Formula & Symmetry & Case & measured & Functional & Result \\
\hline
NiAs-type baria (BaO) & - & starting from the P63/mmc structure & BaO (Fm-3m): linear thermal expansion coefficient = 12.8 10⁻⁶/K, linear thermal expansion coefficient = 17.8 10⁻⁶/K (mean), Grüneisen parameter = 1.56, heat capacity = 47.78 J/(mol K); BaO (NaCl type, Fm-3m): linear thermal expansion coefficient = 12.8 10⁻⁶/K (mean coefficient on heating, labelled alpha-1000) & PET-OMAD-S (machine-learned potential) & lowest optical phonon at the zone centre (negative if imaginary) 81.20 cm⁻¹; mean linear thermal expansion coefficient at 300 K 16.65 10⁻⁶/K; thermal expansion coefficient across the c axis at 300 K 17.25 10⁻⁶/K; thermal expansion coefficient along the c axis at 300 K 15.47 10⁻⁶/K; mean Grüneisen parameter at 300 K 1.853; heat capacity at constant pressure at 300 K 47.86 J/(mol K) \\
platinum monosilicide (PtSi) & P4/nmm & - & PtSi (Pnma): linear thermal expansion coefficient = 14 10⁻⁶/K (298 K), linear thermal expansion coefficient = 12.9 10⁻⁶/K (along c, from room temperature to about 950 K, by x-ray diffraction, on a powder) & DFT-PBEsol & lowest optical phonon at the zone centre (negative if imaginary) 99.22 cm⁻¹; mean linear thermal expansion coefficient at 300 K 9.784 10⁻⁶/K; thermal expansion coefficient across the c axis at 300 K 11.42 10⁻⁶/K; thermal expansion coefficient along the c axis at 300 K 6.520 10⁻⁶/K; mean Grüneisen parameter at 300 K 2.224; heat capacity at constant pressure at 300 K 46.30 J/(mol K) \\
GaAl2N2As & P21 & - & - & DFT-PBEsol & lowest optical phonon at the zone centre (negative if imaginary) 114.7 cm⁻¹; mean electronic relative permittivity 8.054; mean linear thermal expansion coefficient at 300 K 4.029 10⁻⁶/K; mean Grüneisen parameter at 300 K 0.738; heat capacity at constant pressure at 300 K 113.82 J/(mol K); entropy at 298.15 K 110.46 J/(mol K) \\
silver indium ditelluride (AgInTe2) & R3m & - & AgInTe2 (I-42d): linear thermal expansion coefficient = 5.5 10⁻⁶/K & DFT-r2SCAN & lowest optical phonon at the zone centre (negative if imaginary) 26.22 cm⁻¹; mean linear thermal expansion coefficient at 300 K 8.486 10⁻⁶/K; mean Grüneisen parameter at 300 K 0.835; heat capacity at constant pressure at 300 K 98.56 J/(mol K); entropy at 298.15 K 194.84 J/(mol K) \\
CdHf3N4 & Pm-3m & - & - & DFT-r2SCAN & lowest optical phonon at the zone centre (negative if imaginary) 117.2 cm⁻¹; mean linear thermal expansion coefficient at 300 K 7.131 10⁻⁶/K; mean Grüneisen parameter at 300 K 1.957; heat capacity at constant pressure at 300 K 163.76 J/(mol K); entropy at 298.15 K 184.96 J/(mol K) \\
WAlO4 & C2/m & - & - & DFT-PBEsol & lowest optical phonon at the zone centre (negative if imaginary) 155.7 cm⁻¹; mean linear thermal expansion coefficient at 300 K 3.672 10⁻⁶/K; mean Grüneisen parameter at 300 K 0.975; heat capacity at constant pressure at 300 K 103.80 J/(mol K); entropy at 298.15 K 83.10 J/(mol K) \\
NbAl & P-6m2 & - & - & PET-OMAD-S (machine-learned potential) & lowest optical phonon at the zone centre (negative if imaginary) 171.5 cm⁻¹; mean linear thermal expansion coefficient at 300 K 3.647 10⁻⁶/K; thermal expansion coefficient across the c axis at 300 K 4.508 10⁻⁶/K; thermal expansion coefficient along the c axis at 300 K 1.927 10⁻⁶/K; mean Grüneisen parameter at 300 K 0.677; heat capacity at constant pressure at 300 K 45.80 J/(mol K) \\
HfPtSi & Pnma & - & - & DFT-PBEsol & lowest optical phonon at the zone centre (negative if imaginary) 77.19 cm⁻¹; mean linear thermal expansion coefficient at 300 K 7.605 10⁻⁶/K; mean Grüneisen parameter at 300 K 2.001; heat capacity at constant pressure at 300 K 68.94 J/(mol K); entropy at 298.15 K 94.14 J/(mol K) \\
CaLaPTe & R3m & - & - & PET-OMAD-S (machine-learned potential) & lowest optical phonon at the zone centre (negative if imaginary) 91.42 cm⁻¹; mean linear thermal expansion coefficient at 300 K 13.28 10⁻⁶/K; thermal expansion coefficient across the c axis at 300 K 18.79 10⁻⁶/K; thermal expansion coefficient along the c axis at 300 K 2.263 10⁻⁶/K; mean Grüneisen parameter at 300 K 1.614; heat capacity at constant pressure at 300 K 97.20 J/(mol K) \\
CuSi2P3 & Imm2 & - & - & PET-OMAD-S (machine-learned potential) & lowest optical phonon at the zone centre (negative if imaginary) 102.8 cm⁻¹; mean linear thermal expansion coefficient at 300 K 4.551 10⁻⁶/K; mean Grüneisen parameter at 300 K 0.715; heat capacity at constant pressure at 300 K 124.38 J/(mol K); entropy at 298.15 K 134.52 J/(mol K) \\
NbMo & Cmmm & - & - & DFT-PBEsol & lowest optical phonon at the zone centre (negative if imaginary) 195.9 cm⁻¹; mean linear thermal expansion coefficient at 300 K 5.635 10⁻⁶/K; mean Grüneisen parameter at 300 K 1.634; heat capacity at constant pressure at 300 K 47.68 J/(mol K); entropy at 298.15 K 58.46 J/(mol K) \\
calcium wolframate (CaWO4) & P2/c & - & CaWO4 (I41/a): heat capacity = 114.1 J/(mol K) (single crystal, 298.15 K, adiabatic calorimetry); CaWO4 (scheelite, I41/a): linear thermal expansion coefficient = 14.1 10⁻⁶/K (polycrystal, 298 to 1123 K, dilatometry), standard entropy = 30.2 cal/(mol K) (298 K); CaWO4 (tetragonal, I41/a): Grüneisen parameter = 1.177 (293 K, Hill average of measured adiabatic single-crystal elastic constants) & DFT-PBEsol & lowest optical phonon at the zone centre (negative if imaginary) 79.85 cm⁻¹; mean linear thermal expansion coefficient at 300 K 7.260 10⁻⁶/K; mean Grüneisen parameter at 300 K 0.634; heat capacity at constant pressure at 300 K 113.28 J/(mol K); entropy at 298.15 K 122.16 J/(mol K) \\
RbYO2 & R-3m & - & - & DFT-PBEsol & lowest optical phonon at the zone centre (negative if imaginary) 75.71 cm⁻¹; mean linear thermal expansion coefficient at 300 K 12.62 10⁻⁶/K; thermal expansion coefficient across the c axis at 300 K 10.91 10⁻⁶/K; thermal expansion coefficient along the c axis at 300 K 16.02 10⁻⁶/K; mean Grüneisen parameter at 300 K 1.514; heat capacity at constant pressure at 300 K 88.60 J/(mol K) \\
ordered Sn0.125Si0.875 & Amm2 & - & - & DFT-r2SCAN & lowest optical phonon at the zone centre (negative if imaginary) 69.42 cm⁻¹; mean linear thermal expansion coefficient at 300 K 3.273 10⁻⁶/K; mean Grüneisen parameter at 300 K 0.542; heat capacity at constant pressure at 300 K 20.54 J/(mol K); entropy at 298.15 K 21.61 J/(mol K) \\
Sc5GaN6 & P2/m & - & - & PET-OMAD-S (machine-learned potential) & lowest optical phonon at the zone centre (negative if imaginary) 101.8 cm⁻¹; mean linear thermal expansion coefficient at 300 K 10.19 10⁻⁶/K; mean Grüneisen parameter at 300 K 2.066; heat capacity at constant pressure at 300 K 232.9 J/(mol K); entropy at 298.15 K 199.8 J/(mol K) \\
ordered Sn0.5Si0.5S2 & I-4 & - & - & PET-OMAD-S (machine-learned potential) & lowest optical phonon at the zone centre (negative if imaginary) 85.46 cm⁻¹; mean linear thermal expansion coefficient at 300 K 10.30 10⁻⁶/K; mean Grüneisen parameter at 300 K 0.368; heat capacity at constant pressure at 300 K 64.92 J/(mol K); entropy at 298.15 K 88.47 J/(mol K) \\
V3PtN & Pm-3m & - & - & PET-OMAD-S (machine-learned potential) & lowest optical phonon at the zone centre (negative if imaginary) 148.2 cm⁻¹; mean linear thermal expansion coefficient at 300 K 8.340 10⁻⁶/K; mean Grüneisen parameter at 300 K 2.123; heat capacity at constant pressure at 300 K 105.10 J/(mol K); entropy at 298.15 K 132.05 J/(mol K) \\
ordered Mg0.4Cd0.6Se & I-4m2 & - & - & PET-OMAD-S (machine-learned potential) & lowest optical phonon at the zone centre (negative if imaginary) 32.74 cm⁻¹; mean linear thermal expansion coefficient at 300 K 4.274 10⁻⁶/K; mean Grüneisen parameter at 300 K 0.438; heat capacity at constant pressure at 300 K 47.46 J/(mol K); entropy at 298.15 K 81.46 J/(mol K) \\
magnesium metastannate (MgSnO3) & R3c & - & - & PET-OMAD-S (machine-learned potential) & lowest optical phonon at the zone centre (negative if imaginary) 185.0 cm⁻¹; mean linear thermal expansion coefficient at 300 K 7.887 10⁻⁶/K; mean Grüneisen parameter at 300 K 1.340; heat capacity at constant pressure at 300 K 95.70 J/(mol K); entropy at 298.15 K 83.40 J/(mol K) \\
MgSnPAs & I212121 & - & - & DFT-PBEsol & lowest optical phonon at the zone centre (negative if imaginary) 68.58 cm⁻¹; mean linear thermal expansion coefficient at 300 K 3.264 10⁻⁶/K; mean Grüneisen parameter at 300 K 0.375; heat capacity at constant pressure at 300 K 91.24 J/(mol K); entropy at 298.15 K 129.52 J/(mol K) \\
NbIrSn & F-43m & - & - & DFT-PBEsol & lowest optical phonon at the zone centre (negative if imaginary) 190.6 cm⁻¹; mean linear thermal expansion coefficient at 300 K 5.788 10⁻⁶/K; mean Grüneisen parameter at 300 K 1.653; heat capacity at constant pressure at 300 K 71.19 J/(mol K); entropy at 298.15 K 98.13 J/(mol K) \\
Sc3GaAl2N6 & P-3m1 & - & - & DFT-PBEsol & lowest optical phonon at the zone centre (negative if imaginary) 97.92 cm⁻¹; mean electronic relative permittivity 8.344; mean linear thermal expansion coefficient at 300 K 8.718 10⁻⁶/K; mean Grüneisen parameter at 300 K 1.934; heat capacity at constant pressure at 300 K 225.5 J/(mol K); entropy at 298.15 K 193.7 J/(mol K) \\
Hf3ZrC & Pm-3m & - & - & DFT-r2SCAN & lowest optical phonon at the zone centre (negative if imaginary) 72.53 cm⁻¹; mean linear thermal expansion coefficient at 300 K 5.409 10⁻⁶/K; mean Grüneisen parameter at 300 K 1.135; heat capacity at constant pressure at 300 K 117.75 J/(mol K); entropy at 298.15 K 180.30 J/(mol K) \\
Ag2Al & Fm-3m & - & Ag2Al (P63/mmc): heat capacity = 75.3 J/(mol K) (298 K); Ag2Al (P63/mmc): linear thermal expansion coefficient = 23 10⁻⁶/K (293 K, polycrystalline average derived from measured a- and c-axis expansion, X-ray diffraction) & DFT-r2SCAN & lowest optical phonon at the zone centre (negative if imaginary) 111.9 cm⁻¹; mean linear thermal expansion coefficient at 300 K 18.76 10⁻⁶/K; mean Grüneisen parameter at 300 K 2.187; heat capacity at constant pressure at 300 K 74.70 J/(mol K); entropy at 298.15 K 122.43 J/(mol K) \\